Simulation summary

Formula & Symmetry & Case & experiment & Method & Remark & Result \\
\hline
Sc3Co2IrSn3 & P-62m, hexagonal & - & - & r2SCAN meta-GGA & - & bulk resistivity times mean free path along the axis where the product is largest 58.7 ×10⁻¹⁶ Ω m² \\
C15 TaV2 & Fd-3m & - & - & r2SCAN meta-GGA & - & density of states N(E) averaged over approximately EF ± 0.4 eV 1.391 states/eV per atom \\
ZnIn2Se2S2 & P1, triclinic & antisite Se on the S sublattice, at (0.35, 0.37, 0.25) on Wyckoff site 1a, growth optimized to form this defect & - & r2SCAN+rVV10 with HSE06 band edges & - & defect formation energy with EF halfway between the VBM and CBM -0.05 eV \\
Pd2CuAs & Fm-3m, cubic & - & - & r2SCAN meta-GGA & - & formation energy per atom -0.19 eV/atom \\
LiY7Ni7TiF40 & P1, triclinic & - & - & r2SCAN+U & - & average volume per atom 13.9 A^3/atom \\
Sr3CaO4 & Cmmm, orthorhombic & Li substituting for Ca & - & r2SCAN with HSE06 band edges & - & free-to-bound emission linewidth at room temperature (electron capture in charge state 0) 0.52 eV \\
BiInSe3 & Cmc21, orthorhombic & Se vacancy, 4a (0, 0.08, 0.34) & - & DD-RSH-CAM & further charges may be stable & trap level Et − Ev (+2/0) 1.20 eV; trap depth Ec − Et (+2/0) 0.35 eV \\
MnSiO3 & P21/c & O 1s core level, reference: IrO2, in space group 136 & - & r2SCAN meta-GGA & - & VBM-referenced binding energy (BE) 531.11 eV; core-level binding energy shift 1.11 eV; ΔBE (initial-state contribution) -1.36 eV; core-hole screening contribution to the binding energy shift 2.47 eV \\
BaVAsO6 & P312, trigonal & - & - & r2SCAN meta-GGA & has imaginary modes; without LO-TO splitting & highest-frequency Γ mode without LO–TO splitting 735 cm^-1 \\
sphalerite ZnTe & - & Te vacancy neighboring Al substituting for Zn & - & r2SCAN meta-GGA & the host may rearrange around Al_Zn–v_Te(0); the host may rearrange around Al_Zn–v_Te(-1); Al_Zn–v_Te can rearrange into a lower defect & metastable trap level Et − Ev (0/-1) 0.90 eV \\
GdNi2Hg & Pmma, orthorhombic & - & - & r2SCAN meta-GGA & - & average volume per atom 17.5 A^3/atom \\
Ba5Ta2O9(O2) & C2/c, monoclinic & - & - & r2SCAN meta-GGA & - & elastic stiffness constant C11 123 GPa; elastic stiffness constant C12 56.6 GPa; elastic stiffness constant C13 56.5 GPa; elastic stiffness constant C22 120 GPa; elastic stiffness constant C23 55.2 GPa; elastic stiffness constant C33 201 GPa \\
KNa3Au2Sb2 & Pm, monoclinic & - & - & r2SCAN+rVV10 shifted to the HSE06 gap & - & calculated absorption onset energy minus bandgap 0.45 eV; threshold energy for direct absorption of 10 per micrometer 1.42 eV; direct absorption coefficient at 589 nm 24 per μm; ideal solar cell efficiency for a 0.5 μm thick absorber with direct absorption only 18.3 % \\
Dy2OS2 & Pnma, orthorhombic & antisite S on the O sublattice & - & DD-RSH-CAM & 4f levels left out & trap level Et − Ev (+2/0) 1.36 eV; trap depth Ec − Et (+2/0) 2.24 eV \\
zircon-type ScVO4 & I41/amd & gap: G0W0, wavelength: 589, thickness: 500 & - & an independent-particle absorption spectrum (r2SCAN, shifted to G0W0's gap) & - & calculated absorption onset relative to the band gap 0.49 eV; n(589 nm) 2.16; birefringence Δn at 589 nm 0.169 \\
Ca8Pd3Ag2 & Cmmm & - & - & r2SCAN meta-GGA & - & reflectivity (450 nm) 59 %; reflectivity (550 nm) 68 %; reflectivity (633 nm) 70 %; reflectivity (650 nm) 70 % \\
Eu4Cd2TlPb & P4/mmm, tetragonal & - & - & r2SCAN meta-GGA & - & bulk resistivity times mean free path along the axis where the product is largest 36.7 ×10⁻¹⁶ Ω m² \\
Ag2GaAlO4 & I-4 & at 300 K & - & r2SCAN meta-GGA & - & phononic part of the thermal conductivity for heat flow along the crystallographic a axis 1.1 W m-1 K-1; lattice thermal conductivity along [010] 1.1 W m-1 K-1; lattice thermal conductivity κl in the c direction 0.84 W m-1 K-1 \\
Y6As5Te & C2/m, monoclinic & - & - & r2SCAN+rVV10 & - & formation energy per atom -1.82 eV/atom \\
CdZnTe2 (110)–Zr5Si3 interface & - & - & - & r2SCAN meta-GGA & - & interfacial energy per unit area (γ_int) 0.651 J/m^2 \\
P63/mmc Zn(0001) on I4/mmm WSi2(110) & - & - & - & r2SCAN+rVV10 & - & work of interfacial separation 2.37 J/m^2; shortest nearest-neighbor distance across the interface 2.65 Å; contact potential difference V_CPD -0.193 eV \\
Tl2TeBr6 & P4/mnc, tetragonal & - & - & r2SCAN+rVV10 & - & hole eff. mass (ab plane) 2.8 mₑ; hole mass parallel to the c-axis 5.1 mₑ \\
half-Heusler TiIrSb & - & - & smallest direct gap = 2.4 eV (powder, diffuse reflectance) & r2SCAN meta-GGA & - & calculated smallest valence-to-conduction band gap at the same k-point 1.956 eV \\
Ba4YSbO8 & Cmmm, orthorhombic & p-type conduction & - & r2SCAN + spin-orbit coupling & The holes are so heavy that they may hop rather than move in bands, which the calculation assumes & thermopower S with 1e+18 carriers/cm³ at room temperature 698 uV/K; thermopower S with 1e+19 carriers/cm³ at room temperature 499 uV/K; thermopower S with 1e+20 carriers/cm³ at room temperature 303 uV/K; thermopower S with 1e+21 carriers/cm³ at room temperature 120 uV/K \\
B19 WIr & - & - & - & r2SCAN meta-GGA & - & formation energy per atom -0.30 eV/atom \\
Cd2MnS3 & P63mc & - & - & r2SCANh & not the ground state & total magnetic moment per atom 0.83 μB per atom \\
hexagonal Mg (10-11) on a hexagonal Ru2B3 (10-10) substrate & - & - & - & r2SCAN+rVV10 & - & work of interfacial separation 2.97 J/m^2; shortest nearest-neighbor distance across the interface 2.34 Å; contact potential difference V_CPD -1.24 eV \\
CsBe4P3 & P4/mmm, tetragonal & - & - & r2SCAN+rVV10 & - & largest principal value of the r2SCAN BTE lattice thermal conductivity tensor at room temperature 14.07 W m-1 K-1 \\
ZnV3(P2O7)2 & P21/c, monoclinic & - & - & HSE06 hybrid DFT & - & calculated bandgap energy 2.61 eV \\
BaVO3 & P4/mbm, tetragonal & - & - & HSE06 hybrid DFT & - & calculated bandgap energy 1.79 eV \\
Au3In & P63/mmc, hexagonal & - & - & r2SCAN meta-GGA & - & 5d-projected local density of states at the Fermi level per eV per gold atom 0.10; 5s-projected local density of states at the Fermi level per eV per indium atom 0.15; 5p-projected local density of states at the Fermi level per eV per indium atom 0.42 \\
LaAuGaAl2 & Imm2 & (100) surface, 8.6 Å film & - & WC & - & calculated bandgap energy 0.00 eV \\